First-principles data

crystal	space group	system	experiment	method	remark	result
Nb2Rh5Al	Pbam	-	-	r²SCAN	-	compression modulus 247 GPa
tetragonal LaPtBN	P4/nmm, no. 129	-	-	r²SCAN	-	reflection dip wavelength λ_dip 560 nm; reflectivity at the dip 25 %
cubic zirconium nitride	-	-	bulk modulus 216 GPa (single crystal, from measured single-crystal elastic constants)	GGA-PBEsol	-	compression modulus 270 GPa
hexagonal hafnium digermanide	P6/mmm, no. 191	-	-	vdW-DF3-opt2	-	density of states N(E) averaged over approximately EF ± 0.2 eV 0.536 states/eV per atom; average Fermi velocity 6.782 10⁵ m/s; ΔE (vs. Cmcm phase) 545.4 meV per atom
Ti2TaNi2Al5	P4/mbm	(101) surface, 3.6 Å film	-	r²SCAN	-	surface electron affinity χ 4.05 eV
tetragonal Mg₂Pd₄Cu₂B	I4/mmm, no. 139	-	-	r²SCAN	-	lightness (L*) 82; CIE 1976 a* coordinate -1; b* value 11; C*ab 11
KTi2Cl6	C2/m	-	-	r2SCAN+U+rVV10	-	second-order elastic constant C46 4.5 GPa
Al2Si2O7	C2/c	Al on Si's site	-	r2SCAN with HSE06 band edges	-	unpaired-spin count for q = 0 1; unpaired-spin count for q = -1 0.00
monoclinic Sc₄Ni₂InSi₄	C2/m, no. 12	-	-	r²SCAN	-	formation energy from the elements -0.83 eV/atom
monoclinic AgS	C2/m, no. 12	-	-	PET-OMat-S (machine-learned potential)	-	mean atomic volume 20.1 Å³/atom
trigonal Mo₃Te₂S₄	P3m1, no. 156	-	-	r2SCAN+rVV10	has imaginary modes; without LO-TO splitting	top zone-centre optical mode 453 1/cm
tetragonal strontium lanthanum gallate	I4mm, no. 107	-	SrLaGaO4 (alloy, I4/mmm): refractive index 2.0189 (in the basal plane, ellipsometry at 488 nm), refractive index 2.053 (along c, ellipsometry at 488 nm)	r²SCAN	-	no 2.039; n (E ∥ c) 2.078
rhombohedral Ta₂Mn₃Os	R3̄m, no. 166	-	-	r²SCAN	-	electric field gradient (EFG) Vzz at tantalum nuclei 2.58 ×10²¹ V/m²; EFG asymmetry (Ta) 0.00; absolute value of the nuclear quadrupole coupling constant of tantalum 198 MHz; maximum tantalum nuclear quadrupole resonance (NQR) frequency 42.4 MHz; electric field gradient (EFG) Vzz at manganese nuclei -2.38 ×10²¹ V/m²; EFG asymmetry (Mn) 0.31
rhombohedral K₂LiAs	R3m, no. 160	-	-	GGA-PBEsol	-	formation energy from the elements -0.40 eV/atom
monoclinic CsBi	P2₁/c, no. 14	-	-	r2SCAN shifted to the HSE06 gap + SOC	-	refractive index along the b axis at 589 nm 1.77; refractive index at 48° from [001] at a wavelength of 589 nm 2.63; index of refraction at 589 nm along a principal axis tilted 24° from a 2.67
TiC	P63/mmc	at 4 GPa	-	DFT-LDA	-	density of states N(E) averaged over approximately EF ± 0.2 eV 0.260 states/eV per atom; average Fermi velocity 4.257 10⁵ m/s
trigonal SrMn₂As₂	P3̄m1, no. 164	-	-	vdW-DF-cx	-	formation energy from the elements -0.56 eV/atom
Ag2SiSe3	P21/c	interstitial Si	-	r2SCAN with HSE06 band edges	further charges may be stable	ZPL position for electron capture by a center of charge +2 1.09 eV; E_rel (e⁻ capture at q = +2) 0.78 eV
Y2O(CN2)2	C2/c	-	-	r²SCAN	-	modulus of rigidity 57.0 GPa; Young's modulus (Y) 148 GPa; ν 0.30; ρ 4.27 g/cm3; bulk modulus (K) 120 GPa; universal anisotropy index A^U 0.16
Y3Ir2Ge3	Cmcm	-	-	r²SCAN	-	modulus of rigidity 56.6 GPa; Young's modulus (Y) 146 GPa; ν 0.29; ρ 8.96 g/cm3; bulk modulus (K) 115 GPa; universal anisotropy index A^U 0.06
tetragonal Ta₂Mo	I4/mmm, no. 139	-	-	r²SCAN	-	mean atomic volume 17.1 Å³/atom
orthorhombic Ru₃PtNi₂(1 0 0) slab	Pmma, no. 51	t_film = 7.4 Å	-	r²SCAN	-	surface energy γ 2.61 J/m2
orthorhombic calcium selenate	Cmcm, no. 63	-	-	r²SCAN	-	ratio of bulk to shear moduli (K/G) 2.11; P-wave velocity VP 5.25 km/s; shear wave velocity 2.83 km/s; average speed of sound 3.16 km/s; Debye characteristic temperature 391 K; minimum lattice thermal conductivity 1.0 W/m-K
tetragonal SbGaO₃	P4mm, no. 99	-	-	DFT-LDA	-	calculated lowest direct band-gap energy E_dir 2.235 eV